Calculated properties

Sr2AgIrO6 (P-1) / r²SCAN (remark: has imaginary modes; without LO-TO splitting) / top optical phonon: 676 cm-1
GeNi$_{2}$Si (Fm$\bar{3}$m), at 12 GPa / MACE-MPA-0 (machine-learned potential) (remark: without LO-TO splitting) / top optical phonon: 267 cm-1
Bi$_{5}$O$_{12}$Ti$_{2}$ (C2/m) / r²SCAN (remark: without LO-TO splitting) / top optical phonon: 647 cm-1
F$_{6}$KMnV (P312) / SevenNet-0 (machine-learned potential) (remark: without LO-TO splitting) / top optical phonon: 474 cm-1
CaCdHf$_{2}$O$_{6}$ (Imm2) / PBEsol (remark: without LO-TO splitting) / top optical phonon: 788 cm-1
ZB AsGa / rVV10 (remark: without LO-TO splitting) / top optical phonon: 247 cm-1; vs experimental value: highest zone-centre phonon 267.5 cm⁻¹ (zone-centre TO phonon)
NpSe (Pm-3m) / PBEsol (remark: without LO-TO splitting) / top optical phonon: 143 cm-1
Co6PtNi5 (Immm) / MACE-MPA-0 (machine-learned potential) (remark: without LO-TO splitting) / top optical phonon: 250 cm-1
AgC$_{2}$CaO$_{6}$ (C2/c) / r²SCAN (remark: has imaginary modes; without LO-TO splitting) / top optical phonon: 1494 cm-1
GaRe$_{3}$ (Fm$\bar{3}$m), on the lattice of Mn3Ga / r²SCAN (remark: without LO-TO splitting) / top optical phonon: 201 cm-1
N$_{6}$Ti$_{5}$Zr (P$\bar{3}$m1) / PBEsol (remark: without LO-TO splitting) / top optical phonon: 597 cm-1
Sn2Si3Ge5 (R3m) / r²SCAN (remark: without LO-TO splitting) / top optical phonon: 393 cm-1